Calculated properties

When Cu2AgSiF8 (space group P-1, no. 2) is calculated with r2SCAN (remark: without LO-TO splitting), the highest Γ-point phonon frequency is 727 cm^-1.
We ran r2SCAN on InBa2O3F (space group P4/nmm, no. 129) (remark: without LO-TO splitting) and found that its highest Γ-point phonon frequency is 583 cm^-1.
When YAsS3 (space group Ama2, no. 40) is calculated with r2SCAN+rVV10 (remark: without LO-TO splitting), the highest Γ-point phonon frequency is 370 cm^-1.
We ran HSE06 on Ga4NP2Sb (space group Pmm2, no. 25) (remark: without LO-TO splitting) and found that its highest Γ-point phonon frequency is 449 cm^-1.
We ran PET-OMat-S (machine-learned potential) on Ti2Nb2C3 (space group R-3m) (remark: without LO-TO splitting) and found that its highest Γ-point phonon frequency is 644 cm^-1.
When Y2Ir2Cu (space group Immm) (-1.5% uniaxial strain along [010]) is calculated with MACE-MPA-0 (machine-learned potential) (remark: without LO-TO splitting), the highest Γ-point phonon frequency is 194 cm^-1.
We ran r2SCAN on Fe2Sr2OSe2F2 (space group I4/mmm, no. 139) (at 8 gigapascals) (remark: without LO-TO splitting) and found that its highest Γ-point phonon frequency is 515 cm^-1.
We ran rVV10 on BiSbAs2 (space group R3m) (+1% uniaxial strain along [1-100], other dimensions held) (remark: without LO-TO splitting) and found that its highest Γ-point phonon frequency is 199 cm^-1.
When Ga2Au2Ba (space group I4/mmm, no. 139) (uniaxially strained by +0.75% along [001]) is calculated with r2SCAN (remark: without LO-TO splitting), the highest Γ-point phonon frequency is 162 cm^-1.
When Ba2HgTe2F2 (space group P-4m2) is calculated with PBEsol (remark: without LO-TO splitting), the highest Γ-point phonon frequency is 241 cm^-1.
We ran r2SCAN on NbTe (niobium monotelluride) (space group P6_3/mmc, no. 194) (remark: without LO-TO splitting) and found that its highest Γ-point phonon frequency is 194 cm^-1.
We ran r2SCAN on Pt4Zr3As4 (space group I-42m, no. 121) (remark: without LO-TO splitting) and found that its highest Γ-point phonon frequency is 249 cm^-1.
We ran PBEsol on RhNaBr6 (space group R-3, no. 148) (remark: without LO-TO splitting) and found that its highest Γ-point phonon frequency is 239 cm^-1.
We ran r2SCAN+U on RuFeMg2O6 (space group R3, no. 146) (remark: without LO-TO splitting) and found that its highest Γ-point phonon frequency is 715 cm^-1.
We ran vdW-DF2 on CaGeF6 (space group Fm-3m, no. 225) (remark: without LO-TO splitting) and found that its highest Γ-point phonon frequency is 614 cm^-1.
When B19 MoIr (space group Pmma) is calculated with PBEsol (remark: without LO-TO splitting), the highest Γ-point phonon frequency is 226 cm^-1.
When Ni2Sn (space group P4/nmm) is calculated with MACE-MPA-0 (machine-learned potential) (remark: without LO-TO splitting), the highest Γ-point phonon frequency is 202 cm^-1.
When Rh2GeSb (space group Pmc2_1, no. 26) is calculated with PBEsol (remark: without LO-TO splitting), the highest Γ-point phonon frequency is 262 cm^-1.
When TiZrHf2N4 (space group P4mm, no. 99) is calculated with PET-OMat-S (machine-learned potential) (remark: without LO-TO splitting), the highest Γ-point phonon frequency is 609 cm^-1.
When La3GeS6 (space group Cmc2_1, no. 36) is calculated with r2SCAN+rVV10 (remark: has imaginary modes; without LO-TO splitting), the highest Γ-point phonon frequency is 327 cm^-1.
When LaFClI (space group R3m, no. 160) ((0001) in-plane biaxial strain of +1.5%) is calculated with rVV10 (remark: without LO-TO splitting), the highest Γ-point phonon frequency is 275 cm^-1.
We ran PET-OMat-S (machine-learned potential) on HgNi2Sc3 (space group P4/mmm, no. 123) (remark: without LO-TO splitting) and found that its highest Γ-point phonon frequency is 253 cm^-1.
When PtCoAl (space group P63/mmc) is calculated with EAM (force field) (remark: without LO-TO splitting), the highest Γ-point phonon frequency is 332 cm^-1.
When Na(CH4ON2)Cl·H2O (space group C2, no. 5) is calculated with r2SCAN+rVV10 (remark: without LO-TO splitting), the highest Γ-point phonon frequency is 3604 cm^-1.
When Ca3CoSe4O12 (space group I4_1/a, no. 88) is calculated with r2SCAN+U (remark: without LO-TO splitting), the highest Γ-point phonon frequency is 862 cm^-1.
When rutile MgF2 (space group P42/mnm) is calculated with r2SCAN (remark: without LO-TO splitting), the highest Γ-point phonon frequency is 526 cm^-1. In experiments on MgF2 (P42/mnm), the highest zone-centre phonon is 515 cm⁻¹ (polarized Raman scattering at room temperature).
We ran PBEsol on Cu3Ta (space group Pm-3m, no. 221) (remark: without LO-TO splitting) and found that its highest Γ-point phonon frequency is 178 cm^-1.
When NaO (sodium peroxide) (space group P6_3/mmc, no. 194) (at 1.5 gigapascals) is calculated with r2SCAN (remark: without LO-TO splitting), the highest Γ-point phonon frequency is 789 cm^-1. When NaO (P-62m) at ambient pressure is measured, the highest zone-centre phonon is 794 cm⁻¹ (powder, Raman).
When Cr4AlAuS8 (space group F-43m, no. 216) is calculated with r2SCAN (remark: without LO-TO splitting), the highest Γ-point phonon frequency is 410 cm^-1.
When monoclinic gallium(III) selenide ((010) in-plane biaxial strain of +4.5%) is calculated with PBEsol (remark: without LO-TO splitting), the highest Γ-point phonon frequency is 269 cm^-1.
When NH4AgMoS4 (space group I-4, no. 82) is calculated with r2SCAN+rVV10 (remark: has imaginary modes; without LO-TO splitting), the highest Γ-point phonon frequency is 3361 cm^-1.
When CrKF6 (space group R-3, no. 148) is calculated with r2SCAN+U (remark: has imaginary modes; without LO-TO splitting), the highest Γ-point phonon frequency is 661 cm^-1.